First-principles data

Within DFT-HSE06, trigonal CsLiGa2S2Cl4 (space group P31, no. 144) is found to have a net magnetic moment μ of 0.0 μB/atom.
tetragonal CoPtPdNi5 (space group P4/mmm, no. 123) was studied in DFT-r2SCAN, where its net magnetic moment μ equals 0.8 μB/atom.
Within r²SCAN+U, monoclinic Li2NiRh2O6 (space group C2/m, no. 12) is found to have a net magnetic moment μ of 0.0 μB/atom.
Within r²SCAN+rVV10, orthorhombic WONI (space group Pnma, no. 62) is found to have a net magnetic moment μ of 0.0 μB/atom.
monoclinic VPtS4 (space group P2/m, no. 10) was studied in DFT-r2SCAN, where its net magnetic moment μ equals 0.2 μB/atom.
tetragonal Sr2YMnO5 (space group P-42m, no. 111) was studied in r²SCAN+U, where its net magnetic moment μ equals 0.0 μB/atom.
tetragonal Fe8Co (space group I4/mmm, no. 139) was studied in DFT-r2SCAN, where its net magnetic moment μ equals 2.6 μB/atom.
tetragonal YPuO2Te (space group I4mm, no. 107) was studied in DFT-r2SCAN, where its net magnetic moment μ equals 1.0 μB/atom.
Within HSE06+D3, orthorhombic AgGe2AsP2 (space group Cmc21, no. 36) is found to have a net magnetic moment μ of 0.0 μB/atom.
Within HSE06+D3, monoclinic (CH6N3)(H2AsO4) (space group P21/c, no. 14) is found to have a net magnetic moment μ of 0.0 μB/atom.
pucherite (BiVO4) was studied in DFT-r2SCAN, where its net magnetic moment μ equals 0.0 μB/atom.
Within DFT-HSE06, rhombohedral BaNiTe2O8 (space group R-3, no. 148) is found to have a net magnetic moment μ of 0.2 μB/atom.
Within DFT-r2SCAN, orthorhombic NbVAl (space group Imma, no. 74) is found to have a net magnetic moment μ of 0.0 μB/atom.
CdI2-type PdTe2 was studied in rev-vdW-DF2, where its net magnetic moment μ equals 0.0 μB/atom.
orthorhombic Fe4Ni3Pd (space group Pmma, no. 51) was studied in DFT-r2SCAN, where its net magnetic moment μ equals 1.8 μB/atom.
Hf4MnN2 (space group Cmcm) was studied in DFT-r2SCAN, where its net magnetic moment μ equals 0.0 μB/atom.
Within DFT-r2SCAN, orthorhombic CsZnPO4 (space group Pna21, no. 33) is found to have a net magnetic moment μ of 0.0 μB/atom.
monoclinic Ba3Ca2Ag4 (space group C2/m, no. 12) was studied in DFT-r2SCAN, where its net magnetic moment μ equals 0.1 μB/atom.
As measured, FePt (P4/mmm) has a net moment of 1.7 μB/atom. Within WC, L10 FePt (space group P4/mmm, no. 123) is found to have a net magnetic moment μ of 1.6 μB/atom.
Within DFT-r2SCAN, Ba3CaMg5Bi6 (space group Cm) is found to have a net magnetic moment μ of 0.0 μB/atom.
Within DFT-r2SCAN, orthorhombic TbCu6Al6 (space group Immm, no. 71) (remark: 4f moments left out) is found to have a net magnetic moment μ of 0.0 μB/atom.
Within DFT-r2SCAN, tetragonal MnRhIr2 (space group I-4m2, no. 119) is found to have a net magnetic moment μ of 0.0 μB/atom.
Within r²SCAN+U, triclinic Cs2Pu3O8(SeO3)2 (space group P-1, no. 2) is found to have a net magnetic moment μ of 0.3 μB/atom.
trigonal RuTeF (space group P3m1, no. 156) was studied in DFT-PBEsol (remark: doubtful: the run may have ended in a false, metastable or unconverged electronic or spin state), where its net magnetic moment μ equals 0.0 μB/atom.